DFT results

According to PBE+D3, zinc-blende ZnSe in F-43m (-2.4% biaxial strain in the (001) plane) has an E(ε) − E(0) of 6.826 meV/atom and a direction-averaged in-plane stress σ_ip (positive for tension) of -1.994 GPa.

At the DFT (PBE) level, IrPdSi2 in P4/mmm shows a near-Fermi-level density of states (DOS, window half-width ≈ 0.2 eV) of 0.690 states/eV per atom and an average Fermi velocity of 4.641 10⁵ m/s.

According to r2SCAN meta-GGA, K3MnO4 in I-42m has a maximum on-site magnetic moment of 1.47 μB, a saturation magnetization of 0.00 T and an energetic preference for ferromagnetism over the lowest-lying alternative ordering of -1 meV per magnetic atom.

At the PET-OMAD-S+D3(BJ) (machine-learned potential) level, a sheet of CdCl2 (two layers, turned 180°, Cl over Cl) shows a binding energy per unit area between the two layers of 0.168 J m⁻².

At the HSE06 hybrid DFT level, CdAs2O6 in P-31m shows a calculated direct band gap of 4.358 eV.

According to r2SCAN meta-GGA, TaBO4 in I41/a has an enthalpy of formation of -2.72 eV/atom.

According to r²SCAN+rVV10, NiAsP in Pmn21 has an enthalpy of formation of -0.36 eV/atom.

According to MACE-MPA-0 (machine-learned potential), the (110) surface of MnCoNi2B2 in Fmm2 (5.4 Å film) has a surface energy γ of 2.57 J m⁻².

At the r²SCAN+rVV10 level, SiH3Cl in Cmc21 shows a crystallographic density D_x of 1.42 g/cm3, a formation energy ΔE_cp relative to the most competing phases of -7 meV/atom and a cohesive energy of 3.01 eV/atom.

According to DFT (PBE), La3Y2NiPb3 in P63/mcm has a mean atomic volume of 30.2 Å³/atom.

According to PBEsol, Reuss's bound at 300 K, antiperovskite Nd3InN in Pm-3m has a PBEsol Reuss bulk modulus K_R at 300 K of 79.8 GPa.

According to r²SCAN+rVV10, K3Al2As3 in P21/m has a mean atomic volume of 27.2 Å³/atom. In experiments on it, the volume is 27.73 Å³/atom (293 K, diffraction).